DFT results

Ca₃MnO₄ in C2/m, T = 300 K
functional: r2SCAN+U
3rd-order/2nd-order force ratio in percent for thermal displacements with classical statistics: 15
percent 4-phonon contribution to τ⁻¹ of heat-carrying phonons: 15
percentage contribution of tunneling to thermal conductivity: 9

LaNi₄P₂ in P4₂/mnm
functional: r2SCAN
ε_2^inter(0.5 eV): 74
ε_2^inter(0.75 eV): 42
ε_2^inter(1 eV): 27
ε_2^inter(1.25 eV): 24
ε_2^inter(1.5 eV): 22
ε_2^inter(2 eV): 17

HgCdTe2 in Cm
functional: r2SCAN + spin-orbit coupling
remark: The undoped crystal's own electrons and holes change the coefficient by 10 μV/K or more up to 10¹⁸ per cm³ at 300 K, up to 10¹⁹ at 600 K and up to 10¹⁹ at 900 K, and the second set's often at heavier doping and lower temperature too. Those values, of which some even have their sign reversed, hang on the gap, and on giving electrons and holes the same relaxation time. r2SCAN usually makes a gap too narrow. HSE06 gives these bands a gap of 0.46 eV
S_undoped(300 K) with DOS scattering: -118 μV/K
S_undoped(600 K) with DOS scattering: -58 μV/K
S_undoped(900 K) with DOS scattering: -45 μV/K

Rb₃NaAg₂As₂ in Pm
functional: HSE06
calculated E_g: 1.46 eV

Ag₃Ni₂F₇ in I4/mmm
functional: r2SCAN+U
mean combined spin moment of each Ni atom and the polarization it induces: 2 μ_B

LiB₁₃C₂ in Imma, N dopant on a C site, in the growth regime where the defect forms most readily
functional: r2SCAN with HSE06 band edges
midgap formation energy: 0.76 eV

Hf₄Ga₃Al in Pmm2
functional: r2SCAN
calculated E_g: 0.00 eV

BaRuO₅ in R-3c
functional: r2SCAN
avg. Bader charge (Ba): 1.71 e
avg. Bader charge (Ru): 2.47 e
avg. Bader charge (O): -0.84 e

PbLuAuS₃ in Cmcm
functional: r2SCAN + spin-orbit coupling
magnitude of the valence-band spin splitting: 0.00 meV
coefficient α of the SOC-induced valence-band spin splitting: 0.00 eV Å
conduction-band spin splitting: 0.00 meV
conduction-band spin-splitting coefficient α: 0.00 eV Å

amorphous Al0.8Er0.2O1.5 on Si
functional: dielectric-dependent PBE0
remark: a learned potential made the glass; this method failed its lab check; 4f levels left out
calculated forbidden gap width of the dielectric: 6.831 eV

CsSrTmBr₆ in P312
functional: r2SCAN+rVV10
m_h* (ab plane): 14 m_e
hole effective mass along the c axis: 6.5 m_e

V5WCr4 in P4/mmm
functional: r2SCAN
maximum ρλ over the transport axes: 24.1 ×10⁻¹⁶ Ω m²

HIrS₂ in R3m
functional: r2SCAN
length of lattice vector a: 3.627 angstrom
c-axis lattice parameter: 17.62 angstrom
mass per unit volume: 6.383 g/cm3
mean nearest-neighbour distance: 1.838 angstrom

La4Sn3 in I-43d, Sb substituting for Sn, 1 in 12
functional: r2SCAN
mean density of states in a window of roughly ±0.4 eV centred on E_F: 0.628 states/eV per atom

a-Ta₂O₅-Al₂O₃ (molar ratio 68:32)
functional: r2SCAN+rVV10
remark: a learned potential made the glass; this method failed its lab check; its conductivities tend to be low
thermal conductivity at 300 K from Allen-Feldman theory: 0.716 W m⁻¹ K⁻¹
α(300 K): 0.320 mm²/s

tetragonal zinc phosphide
functional: r2SCAN shifted to the HSE06 gap
long-wavelength index of refraction: 3.25
high-frequency dielectric constant: 10.6
real refractive index (589 nm): 3.83
birefringence Δn at long wavelengths: 0.022
birefringence Δn at 589 nm: 0.025
photon energy at which the direct absorption coefficient reaches 1 μm⁻¹: 2.07 eV
experimental value: refractive index 3.3 (near-infrared optical measurement)

FeNi (100) [P4/mmm]/GaN (110) [F-43m] junction
functional: r2SCAN+rVV10
remark: this method failed a lab check: work of separation
work of separation per unit area: 2.48 J m⁻²

ScZr₂TiCo₂ in Ibam
functional: r2SCAN
E_form: -0.10 eV/atom

BaSrSi in F-43m
functional: HSE06
remark: doubtful
orientationally averaged effective hole mass (harmonic average): 0.615 m_e

YPd₆Zn₆ in Immm
functional: r2SCAN
yttrium 4d density of states at the Fermi energy per eV per yttrium atom: 0.79
palladium 4d density of states at the Fermi energy per eV per palladium atom: 0.21
zinc 3d density of states at the Fermi energy per eV per zinc atom: 0.012

Cu₅ZnP in P4/mmm
functional: r2SCAN
copper 3d density of states at the Fermi energy per eV per copper atom: 0.14
zinc 3d density of states at the Fermi energy per eV per zinc atom: 0.004
phosphorus 3p density of states at the Fermi energy per eV per phosphorus atom: 0.51

BaSc(AsO₄)₂ in C2/m
functional: r2SCAN shifted to the HSE06 gap
589 nm refractive index for polarization 17° off the c-axis: 1.72
n (E ∥ b, λ = 589 nm): 1.73
refractive index at 589 nm for light polarized at 23° to a: 2.09

K₄Ge(P₂S₆)₂ in C2/c
functional: PBE0
E_form: -0.75 eV/atom

La₃CuSnSe₇ in P6₃, La vacancy, in the growth regime where the defect forms most readily
functional: r2SCAN+rVV10 with HSE06 band edges
energy of formation for net charge +1 with the electron chemical potential at the VBM: 2.50 eV
energy of formation for net charge -2 with the electron chemical potential at the VBM: 3.76 eV
energy of formation for net charge -3 with the electron chemical potential at the VBM: 4.86 eV

(201)-oriented stibnite antimony sulfide surface, terminated by S over 2 Sb, from the bulk band edges
functional: r2SCAN+rVV10
conduction band minimum below the vacuum level: 4.12 eV

AuScTe3 in P2/m
functional: r2SCAN+rVV10
E_form: -0.62 eV/atom

In₃SnBi₂ in C2/c
functional: r2SCAN+rVV10
Fermi-level DOS including spin-orbit effects: 0.46 per eV per atom

GeRuSe in Pmn2₁, p-type conduction
functional: r2SCAN + spin-orbit coupling
remark: The undoped crystal's own electrons and holes change the coefficient by 10 μV/K or more up to 10¹⁸ per cm³ at 600 K and up to 10²⁰ at 900 K, and the second set's often at heavier doping and lower temperature too. Those values, of which some even have their sign reversed, hang on the gap, and on giving electrons and holes the same relaxation time. r2SCAN usually makes a gap too narrow. HSE06 gives these bands a gap of 1.10 eV
(S²σ/τ)_max at T = 300 K: 26 ×10¹⁰ W/(m K² s)
(S²σ/τ)_max at T = 600 K: 66 ×10¹⁰ W/(m K² s)
(S²σ/τ)_max at T = 900 K: 85 ×10¹⁰ W/(m K² s)

LaPd₅As₂ in Immm
functional: r2SCAN
reflectance at 450 nm: 43 %
reflectance at 550 nm: 46 %
reflectance at 633 nm: 48 %
reflectance at 650 nm: 50 %

SrSc₄Pt₅ in P4/mmm
functional: r2SCAN
unscreened Drude plasma frequency ħω_p: 5.39 eV
minimum principal-axis bare plasma energy ħω_p,min: 2.65 eV
lowest plasmon excitation energy: 11.74 eV
negative of the ratio of the real to the imaginary part of the permittivity at 633 nm: 0.97
solar absorptance of an opaque sample: 35 %
fraction of daylight transmitted by a 10-nm-thick film: 46 %

SrErCuS3 in Cmcm
functional: r2SCAN
bulk/shear modulus ratio: 3.27
longitudinal sound velocity v_L: 4.04 km/s
transverse speed of sound: 1.88 km/s
Debye-averaged speed of sound: 2.12 km/s
T_D: 228 K
minimum lattice thermal conductivity: 0.56 W m⁻¹ K⁻¹

Bi₈Se₃ in R-3m
functional: optB86b-vdW
mass per unit volume: 8.93 g/cm3
total density of states (TDOS) at E_F: 0.09 per eV per atom